With r²SCAN with HSE06 band edges, we obtain for the hydrogen interstitial in Ag$_4$CdSi$_2$S$_7$ (Cc) (optimal growth conditions for forming the defect) an E$_f$(q = +1, E$_F$ = E$_{VBM}$) of 0.30 eV and an E$_f$(q = -1, E$_F$ = E$_{VBM}$) of 2.92 eV.
With r²SCAN+U, we obtain for CrSb(PO$_4$)$_2$ (P2$_1$/m) a m$_e$* (DOS) of 13 m_0, a N$_c$ at 300 K of 1.2e+21 cm^-3, an energy of the next same-spin conduction band above the lowest conduction band of 0.00 eV, a hole effective mass m$_h$* of 4.3 m_0, a hole density-of-states effective mass of 6.4 m_0 and a valence band effective density of states N$_v$ at 300 K of 4e+20 cm^-3.
Calculations on Hf3ZrBN3 (Pm-3m) with r2SCAN yield an electric field gradient (EFG) V$_{zz}$ at hafnium nuclei of -25.9 ×10²¹ V/m², an asymmetry parameter of the electric field gradient at Hf of 0.00, a Hf quadrupolar coupling constant C$_Q$ (absolute value) of 2109 MHz, a highest nuclear quadrupole resonance frequency of hafnium of 452 MHz, an electric field gradient (EFG) V$_{zz}$ at zirconium nuclei of 0.00 ×10²¹ V/m² and an electric field gradient (EFG) V$_{zz}$ at boron nuclei of 0.00 ×10²¹ V/m².
With r²SCAN+rVV10, we obtain for MgCdSe$_2$ (Cm) an effective mass of electrons of 0.18 m_0.
Calculations on Sr$_3$Mg$_2$Au$_4$ (C2/m) with r2SCAN yield an electronic density of states at the Fermi level N(E$_F$) of 0.50 per eV per atom.
With r2SCAN, we obtain for the 99Ru Mössbauer spectrum of FrRuF$_6$ (R$\bar{3}$m) a Ru IS vs. Ru metal of 0.08 mm/s, a quadrupole coupling eQV_zz at the Ru site of -0.04 mm/s, an electric field gradient (EFG) V$_{zz}$ at ruthenium nuclei of -0.55 ×10²¹ V/m² and an asymmetry parameter of the electric field gradient at Ru of 0.00.
Calculations on Mn$_2$Fe(CN)$_6$ (P$\bar{3}$1m) with r2SCAN yield an electric field gradient (EFG) V$_{zz}$ at manganese nuclei of 0.33 ×10²¹ V/m², an asymmetry parameter of the electric field gradient at Mn of 0.00, a Mn quadrupolar coupling constant C$_Q$ (absolute value) of 2.59 MHz, a highest nuclear quadrupole resonance frequency of manganese of 0.778 MHz, an electric field gradient (EFG) V$_{zz}$ at iron nuclei of -0.98 ×10²¹ V/m² and an asymmetry parameter of the electric field gradient at Fe of 0.00.
With r2SCAN, we obtain for Fr$_2$AmO$_2$F$_4$ (C2/m) a valence band effective density of states N$_v$ at 300 K of 1.3e+21 cm^-3, a separation of the two highest valence bands in the VBM spin channel of 0.09 eV and a magnitude of the VBM offset between spin channels of 0.56 eV.
Calculations on Rb4GaI5 (I4) with HSE06 (remark: doubtful: it includes the strain energy of another functional's geometry) yield an enthalpy of formation of -1.4 eV/atom.
Calculations on C$_{10}$H$_5$Cl$_2$NO$_2$ (P$\bar{1}$) with HSE06 yield a calculated smallest direct gap of 3.70 eV and a calculated electronic band gap E$_g$ with SOC included of 3.70 eV.
Calculations on Cr$_2$B$_3$ (Cmcm) (ε_[010] = +0.5%, uniaxial) with r2SCAN yield a unit-cell edge length a of 2.909 Å, a lattice parameter b of 18.20 Å, a c-axis length of 2.933 Å, a calculated density of 5.833 g/cm3, a mean NN distance of 1.909 Å and a shortest center-to-vertex distance in the B coordination polyhedron of 1.702 Å. In experiments on Cr2B3 (Cmcm), a = 3.026, b = 18.115, c = 2.954 Å (diffraction, on the paper's own axes). In experiments on unstrained Cr2B3 (orthorhombic, Cmcm), the density is 5.6 g/cm³.
Calculations on BaBiBO$_4$ (P2$_1$/m) with r2SCAN yield an average Ba vibrational frequency ω$_{av}$ of 105 1/cm, an average Bi vibrational frequency ω$_{av}$ of 106 1/cm, an average B vibrational frequency ω$_{av}$ of 777 1/cm and an average O vibrational frequency ω$_{av}$ of 443 1/cm.
Calculations on CrZn$_5$ (P$\bar{6}$2m) with r2SCAN yield a calculated band gap E$_g$ of 0.0 eV.
With r²SCAN with spin–orbit coupling, we obtain for holes in Zn2TeS (P-4m2) a S (900 K, doping 1e+18 cm⁻³) of 632 μV K⁻¹, a S (900 K, doping 1e+19 cm⁻³) of 438 μV K⁻¹, a S (900 K, doping 1e+20 cm⁻³) of 267 μV K⁻¹ and a S (900 K, doping 1e+21 cm⁻³) of 148 μV K⁻¹.
With r2SCAN, we obtain for the (001) surface of Sc2Nb2C3 (P4/mmm) a surface energy per unit area of 1.4 J/m^2.
Calculations on Cl on O's site in rutile GeO2 (P42/mnm) (in the growth that favours it most) with r²SCAN with HSE06 band edges (remark: further charges may be stable) yield an E$_f$(q = 0, E$_F$ = E$_{VBM}$) of 5.02 eV.